DFT results

With r2SCAN+rVV10, we obtain for P3121 Te(10-10) on P21212 As2SO6(001) a work of separation of 0.22 J/m², a shortest distance across of 3.17 Å and an interface dipole of -0.01 eV.
Calculations on Ba₃Pt₂Sb₄ (space group C2/m) with r2SCAN+rVV10 yield a colour CIELAB (L*) of 70, a colour CIELAB (a*) of 4, a colour CIELAB (b*) of -3 and a colour CIELAB (C*) of 5.
With r2SCAN with HSE06 band edges, we obtain for an oxygen self-interstitial in stibiocolumbite (NbSbO₄) (remark: further charges may be stable) a transition level above valence band (+2/0) of 0.90 eV, a transition level below conduction band (+2/0) of 2.83 eV, a transition level above valence band (0/-2) of 1.95 eV and a transition level below conduction band (0/-2) of 1.77 eV.
As measured, Na3AlP2 (Ibam) has a volume of 22.63 Å³/atom (diffraction). Calculations on Na₃AlP₂ (space group Ibam) with SCAN+rVV10 yield a volume of 21.8 Å³ per atom.
With r2SCAN, we obtain for BaMg₂In₂ (space group P4/nmm) a shear modulus of 18.7 GPa, a Young's modulus of 47.6 GPa, a Poisson ratio of 0.27, a density of 4.62 g/cm³, a hydrostatic bulk modulus of 34.8 GPa and a universal anisotropy index of 0.28.
Calculations on Cd₃Se₂Te (space group P3m1) with PBE0 yield a volume of 31.0 Å³ per atom.
With r2SCAN, we obtain for antiperovskite Ce₃AlN (remark: the magnetic order is undecided) a largest atomic moment of 0.77 μB, a magnetisation of 0.26 T, a size of the spin polarisation at Fermi level of 58 % and a lead of parallel spins over the best other order of -0.2 meV per magnetic atom.
Calculations on LiSi₂N₃ (space group Cmc2₁) with r2SCAN yield a shear modulus of 132 GPa and a Young's modulus of 314 GPa.